According to DFT-r2SCAN, CaMg₃O₄ (space group No. 65) has an average volume per atom of 10 A^3/atom. According to DFT-r2SCAN, AlGaYZn₂ (space group No. 22) has an average volume per atom of 18 A^3/atom. According to PET-MAD-S 1.6 (machine-learned potential), Ag₂N₂Ti (space group No. 164) has an average volume per atom of 12 A^3/atom. At the r2SCAN+rVV10 level, MoSbS4 (space group P1) shows an average volume per atom of 24 A^3/atom. According to r2SCAN+U, MgNi₄O₈Zn (space group No. 12) has an average volume per atom of 10 A^3/atom. According to DFT-r2SCAN, CaMg₂Rh (space group No. 62) has an average volume per atom of 22 A^3/atom. According to DFT-r2SCAN, S₂Si (space group No. 24) has an average volume per atom of 22 A^3/atom. As measured, S2Si (I-42d) has a volume of 21.34 Å³/atom (diffraction). At the DFT-HSE06 level, As₃In₄N (space group No. 38) (-2.25% biaxial strain in the (001) plane) shows an average volume per atom of 24 A^3/atom.